Compound & Symmetry & Case & measured & Functional & Remark & Result \\
\hline
RuCo2Ga & Fm-3m & - & - & SOGGA & - & lowest q = 0 optical phonon frequency ν$_{opt}$ (minus sign if imaginary) 183.2 1/cm \\
Y$_{2}$SnI$_{2}$ & R$\bar{3}$m & - & - & r2SCAN+rVV10 & - & V$_{zz}$(Y) 0.44 ×10²¹ V/m²; Y-site field-gradient asymmetry parameter 0.00; V$_{zz}$(Sn) -0.33 ×10²¹ V/m²; Sn-site field-gradient asymmetry parameter 0.00; V$_{zz}$(I) -2.45 ×10²¹ V/m²; I-site field-gradient asymmetry parameter 0.00 \\
Mg$_{2}$AlO$_{2}$(BO$_{3}$) & Pbam & - & - & r2SCAN meta-GGA & - & electron effective mass m* 0.43 m₀ \\
SnSi$_{3}$ & R3m & (0001)-plane biaxial strain: +1.6%, cell clamped out of plane & - & B1WC & - & calculated band gap 0.94 eV \\
wolframite-type MgMoO$_{4}$ & - & - & MgMoO4 (C2/m): band gap = 4.97 eV (single crystal, optical absorption edge), optical gap = 4.97 eV (the energy at which the edge's Urbach tails converge, from 100 to 500 K, by optical absorption, on a single crystal) & GW (G0W0 from r2SCAN) & - & calculated direct band gap 4.35 eV; quasiparticle residue at the top of the valence band 0.74; QP weight at the CBM 0.78; calculated electronic band gap E$_{g}$ with SOC included 4.35 eV; calculated SOC-corrected minimum direct gap 4.35 eV \\
Ba3Mg4La & P4/mmm & Y substituting for La, 1 in 4 & - & DFT (PBEsol) & - & substitution energy E$_{sub}$ 0.04 eV \\
Pr2SiO4(CN2) & P-1 & (100) surface, ending in N over Pr, from the bulk band edges & - & r2SCAN meta-GGA & 4f levels left out & surface ionization potential (IP) 5.30 eV \\
YCu$_{2}$O$_{4}$ & C2/c & T/K = 600 & - & r2SCAN meta-GGA & - & upper cut-off frequency enclosing 50% of the integrated spectral thermal conductivity κ(ω) for 100 nm grains 96 1/cm; upper cut-off frequency enclosing 90% of the integrated spectral thermal conductivity κ(ω) for 100 nm grains 215 1/cm \\